Calculated properties

According to SevenNet-0 (machine-learned potential), PdNi2AgIn6 in Pm has a cell volume per atom of 20.0 A^3/atom.

According to HSEsol, chalcopyrite BeCN2 in I-42d has a cell volume per atom of 6.0 A^3/atom.

According to LDA, antiperovskite Sc3InC in Pm-3m has a cell volume per atom of 17.8 A^3/atom.

According to BEEF-vdW, cubic CaTiO3 in Pm-3m has a cell volume per atom of 11.8 A^3/atom. As measured, CaTiO3 (Pnma) has a volume of 11.17 Å³/atom (diffraction).

According to r2SCAN, NbW2Mo3 in Imma has a cell volume per atom of 16.1 A^3/atom.

At the optB86b-vdW level, Sr2MgAg4Ga3 in P-4m2 shows a cell volume per atom of 22.3 A^3/atom.

At the r2SCAN level, ScInN in Pmmn shows a cell volume per atom of 16.4 A^3/atom.

According to r2SCAN+rVV10, Ba2SrS3 in P-3m1 has a cell volume per atom of 30.8 A^3/atom.

At the PET-MAD-S 1.6 (machine-learned potential) level, KTlSi in P-6m2 shows a cell volume per atom of 32.0 A^3/atom.

According to r2SCAN+rVV10, Tl2NdSmS4 in P2/m has a cell volume per atom of 27.2 A^3/atom.

At the LDA level, Sc5Ag4Cd in P4/mmm shows a cell volume per atom of 19.0 A^3/atom.

At the r2SCAN+rVV10 level, KTlSr2Br6 in R3 shows a cell volume per atom of 37.9 A^3/atom.

According to r2SCAN+rVV10, Y2InS in R-3m has a cell volume per atom of 24.8 A^3/atom.

At the PBEsol level, Mg2Hg2S3Se in Cmm2 shows a cell volume per atom of 24.8 A^3/atom.

At the r2SCAN level, Zr2GeN4 in Cmce shows a cell volume per atom of 12.8 A^3/atom.

According to r2SCAN+U, Cs2NaTiF6 in C2/m has a cell volume per atom of 17.3 A^3/atom. Experimentally, Cs2NaTiF6 (P-3m1) has a volume of 17.47 Å³/atom (diffraction).

According to r2SCAN, MgZrRh2 in Fm-3m has a cell volume per atom of 16.1 A^3/atom.

At the PBEsol level, NiSnGe in F-43m shows a cell volume per atom of 17.5 A^3/atom.

According to r2SCAN+rVV10, CaMgSn2S4 in R-3m has a cell volume per atom of 22.5 A^3/atom.

At the PBEsol level, Ti2Pd3Pt3 in R-3m (2/2 SL) shows a cell volume per atom of 14.6 A^3/atom.

At the OFR2 level, Ti8CN in Fm-3m shows a cell volume per atom of 14.6 A^3/atom.

According to r2SCAN+rVV10, NaNi7Bi in P4/nmm has a cell volume per atom of 14.9 A^3/atom.

According to r2SCAN+D3(BJ), Ga3TeSe2 in Cm (-0.5% (001) biaxial strain) has a cell volume per atom of 26.4 A^3/atom.

At the SevenNet-0 (machine-learned potential) level, Nb15Co in Cmmm shows a cell volume per atom of 17.8 A^3/atom.